Simulation summary

When Pd (Fm-3m) is measured, the bulk modulus is 180.8 GPa (fcc). MACE-MPA-0 (machine-learned potential) predicts that Pd has a bulk modulus of 141 GPa.

Experimentally, bulk GeO2 (hexagonal, quartz type, P3121) has a band gap of 6.6 eV. PBE gives the (0001) surface of α-quartz GeO2 [P3221] (7.7 Å film) a calculated smallest direct gap of 2.660 eV.

PBE gives tetragonal tin sulfide (SnS₈) [I4̄, no. 82] a density of 1.93 g/cm³, an energy above competing phases of 67 meV/atom and a cohesive energy of 3.13 eV/atom.

WC gives hexagonal Nb-W-Co compound NbWCo₆ [P6̄m2, no. 187] a volume of 11.4 Å³/atom.

HSE06 predicts that vacancy-ordered double perovskite Rb₂ZrCl₆ has a calculated least direct gap of 4.84 eV.

r2SCAN+U gives LuCrVO7 [R3] a density of 3.30 g/cm³ and an energy above competing phases of 39 meV/atom.

Experiment gives LaYS3 (P21/m) a band gap of 2.0 eV (at an unstated temperature). HSE06 gives LaYS3 [R3c] a calculated least direct gap of 3.72 eV.

PBEsol predicts that trigonal Co-Cu-Al compound CoCuAl₃ [P3m1, no. 156] has a formation energy of -0.41 eV/atom.

r2SCAN+rVV10 predicts that cubic potassium platinum arsenide (KPtAs) [P2₁3, no. 198] has a density of 6.97 g/cm³, an energy above competing phases of -57 meV/atom, a cohesive energy of 3.98 eV/atom and a states at Fermi level of 0.192 per eV per atom.

an independent-particle absorption spectrum (r2SCAN+rVV10, shifted to HSE06's gap) predicts that Be3AsP [Cc] has a photon energy at which absorption reaches 1 per μm of 2.48 eV, an electronic permittivity by independent particles of 9.67, a spread of the onset of absorption between polarisations of 0.23 eV and a calculated height of the onset of absorption above the band gap of 1.29 eV.

Measurements on SrO (Fm-3m) find a band gap of 5.8 eV. DD-r2SCANH with spin-orbit coupling predicts that rock-salt SrO has a calculated band gap of 6.11 eV.

LDA gives NaYS2 [R-3m] a lowest optical phonon at the zone centre (negative if imaginary) of 136.7 cm⁻¹.

r2SCAN+rVV10 predicts that monoclinic iron vanadium telluride (FeVTe₃) [P2₁/m, no. 11] has a net magnetic moment of 0.00 μB/atom.

HSE06 gives orthorhombic Cs₄Ag₃InTe₄Cl₂ [C222, no. 21] a calculated least direct gap of 1.68 eV.

PBEsol predicts that hexagonal sodium lithium antimonide (Na₂LiSb) [P6₃mc, no. 186] has a hole mass (harmonic mean over directions) of 0.254 m_e, a shear modulus (Hill average) of 7.47 GPa, a Young's modulus (Hill average) of 19.97 GPa, a highest zone-centre vibration of the computed cell of 327.9 cm⁻¹, an energy of mixing from Na3Sb and Li3Sb in the P63/mmc structure of 54.62 meV/atom and a Poisson's ratio (Hill average) of 0.338.

r2SCAN gives orthorhombic sodium tin hydride (Na₇Sn₂H) [Cmcm, no. 63] a density of 2.65 g/cm³, a cohesive energy of 1.83 eV/atom and a states at Fermi level of 0.241 per eV per atom.